Simulation summary

- BaAg₂SiTe₃Se (P1): r2SCAN+rVV10 shear modulus 12.6 GPa, Young's modulus 33.3 GPa, Poisson's ratio ν 0.32, mass per unit volume 5.83 g/cm3, modulus of hydrostatic compression 27.8 GPa, universal elastic anisotropy index 1.5
- UVN₂ (Pnma): DFT-r2SCAN shear modulus 133 GPa, Young's modulus 332 GPa, Poisson's ratio ν 0.24, mass per unit volume 11.4 g/cm3, modulus of hydrostatic compression 216 GPa, universal elastic anisotropy index 0.08
- RbCr₃S₅ (C2/m): DFT-r2SCAN shear modulus 38 GPa, Young's modulus 94 GPa
- ZrV₆Sn₆ (P6/mmm): DFT-r2SCAN shear modulus 86.6 GPa, Young's modulus 206 GPa, Poisson's ratio ν 0.19, mass per unit volume 7.76 g/cm3, modulus of hydrostatic compression 111 GPa, universal elastic anisotropy index 0.03
- ordered LaGa₀.₅Al₁.₅ (P-6m2): DFT-r2SCAN shear modulus 51 GPa, Young's modulus 122 GPa
- LiCaAlN₂ (P2₁/c): DFT-r2SCAN shear modulus 96.8 GPa, Young's modulus 228 GPa, Poisson's ratio ν 0.18, mass per unit volume 2.98 g/cm3, modulus of hydrostatic compression 118 GPa, universal elastic anisotropy index 0.18
- CaZr₂Ir₃ (P4/mmm): DFT-r2SCAN shear modulus 40.4 GPa, Young's modulus 110 GPa, Poisson's ratio ν 0.36, mass per unit volume 11.8 g/cm3, modulus of hydrostatic compression 131 GPa, universal elastic anisotropy index 1.6
- FeIrO₄ (I4₁md): DFT-r2SCAN shear modulus 86 GPa, Young's modulus 230 GPa
- ikaite (CaCO₃·6H₂O): r2SCAN+rVV10 shear modulus 16.8 GPa, Young's modulus 44.2 GPa, Poisson's ratio ν 0.31, mass per unit volume 1.93 g/cm3, modulus of hydrostatic compression 37.8 GPa, universal elastic anisotropy index 1.6; vs observed: density = 1.8 g/cm³ (ikaite)
- BeAl₂Te₄ (Amm2): r2SCAN+rVV10 shear modulus 13 GPa, Young's modulus 34 GPa
- MgRuSb (F-43m): DFT-r2SCAN shear modulus 35 GPa, Young's modulus 96 GPa
- AgInTe₂ (Pna2₁): r2SCAN+rVV10 shear modulus 13.3 GPa, Young's modulus 36.2 GPa, Poisson's ratio ν 0.36, mass per unit volume 5.93 g/cm3, modulus of hydrostatic compression 43.9 GPa, universal elastic anisotropy index 0.30; vs observed: AgInTe2 (I-42d): bulk modulus = 34.01 GPa (powder); AgInTe2 (chalcopyrite, I-42d): density = 6.12 g/cm³ (X-ray)